When InTaO4 (C2/m, no. 12) is calculated with DFT (r2SCAN), the bulk modulus is 176 GPa. In experiments on InTaO4 (P2/c), the bulk modulus is 179 GPa (powder, X-ray diffraction under pressure).